Simulation summary

At the r2SCAN level, BaPtZn$_3$ intermetallic (Cmcm, No. 63) shows an E$_f$ of -0.48 eV/atom.
According to r2SCAN+rVV10, a statistically disordered mixed crystal of Pb$_{0.5}$Sc$_{0.5}$Se (Fm$\bar{3}$m, No. 225) (remark: The cell didn't keep the structure that is given, since its atoms moved up to 2.3 Å from their sites and it was strained by 11%, so its values are those of a distorted form) has a ⟨Pb–Se⟩ bond length of 3.55 Å and a ⟨Sc–Se⟩ bond length of 2.86 Å.
At the r2SCAN level, the magnesium nickel phosphide Mg$_3$Ni$_{20}$P$_6$ (Fm$\bar{3}$m, No. 225) shows an elastic modulus c$_{11}$ of 296 GPa, an elastic modulus c$_{12}$ of 136 GPa and an elastic modulus c$_{44}$ of 68.2 GPa.
According to LDA, Ti$_2$N$_2$O (I4/mmm, No. 139) has a mean atomic volume of 13.6 Å³ per atom.
According to r2SCAN, lithium dihydrogen phosphite (Pna2$_1$, No. 33) has an rms displacement of Li along the a axis at 298 K of 0.122 Å, an rms displacement of Li along the b axis at 298 K of 0.144 Å, a root mean square atomic displacement (Li, ∥ c, 298 K) of 0.134 Å, an rms displacement of H along the a axis at 298 K of 0.191 Å, an rms displacement of H along the b axis at 298 K of 0.164 Å and a root mean square atomic displacement (H, ∥ c, 298 K) of 0.188 Å.
According to r2SCAN with HSE06 band edges, interstitial Nb in sulvanite-type copper niobium sulfide has an acceptor level (0/−) above E$_v$ of 2.39 eV and an acceptor level (0/−) below E$_c$ of 0.24 eV.
At the HSE06 level, the yttrium selenide Y$_2$Se (P$\bar{3}$m1, No. 164) shows a max abs(m) in Y atomic spheres of 0.23 Bohr magnetons.
According to r2SCAN+rVV10, C$_6$H$_2$Br$_2$N$_2$O (P2$_1$2$_1$2$_1$, No. 19) has an energy above hull (E$_{hull}$) of 489 meV per atom, an E$_{coh}$ per atom of 4.92 eV/atom and a ρ of 2.59 g/cm³.
According to r2SCAN, the (100) surface of PdOsSbTe3 (P21) has a WF of 4.77 eV.
At the r2SCAN+rVV10 level, UCa2Tl2S6 (No. 12) shows a mean atomic volume of 27.5 Å³ per atom.
According to r2SCAN+rVV10 with HSE06 band edges, a P-for-Se substitution in lanthanum diselenide (P2$_1$/c, No. 14) (4e site (0.5, 0.68, 0.38)) has an acceptor level (0/−) above E$_v$ of 0.01 eV and an acceptor level (0/−) below E$_c$ of 0.67 eV.
As measured, unstrained TaNO (P21/c) has a band gap of 2.5 eV (approximate value). At the B3LYP level, TaNO (I41md) (+1.5% biaxial strain in the (001) plane) shows a computed band-gap energy of 2.44 eV.
At the r2SCAN level, Ca2Pd3Ga4 (Cmce) shows a plasma energy ħω_p of 4.14 eV, a root mean square (RMS) electron velocity on the Fermi surface of 5.23 ×10⁵ m/s, a product of electrical resistivity ρ and carrier mean free path λ of 16.3 ×10⁻¹⁶ Ω m², a lowest plasma frequency ω$_p$ of 3.80 eV, an ω$_p$,max of 4.73 eV and a product of bulk resistivity and mean free path (ρ$_{0λ}$) along the optimal axis of 13.7 ×10⁻¹⁶ Ω m².
According to r2SCAN with spin–orbit coupling, lanthanum oxyfluoride (Pnma, No. 62) has a VB spin splitting of 0.00 meV, a coefficient α of the SOC-induced valence-band spin splitting of 0.00 eV Å, a SOC-induced conduction-band spin splitting of 0.00 meV and a conduction band spin splitting parameter α$_c$ of 0.00 eV Å.
According to PBEsol, rhombohedral potassium niobate has a frequency of the lowest Γ-point optical mode (negative values denote imaginary frequencies) of 179.4 1/cm.
As measured, PtSe2 (P-3m1) has a volume of 20.18 Å³/atom (diffraction). According to PBEsol, platinum diselenide (Pnma, No. 62) has a mean atomic volume of 19.9 Å³ per atom.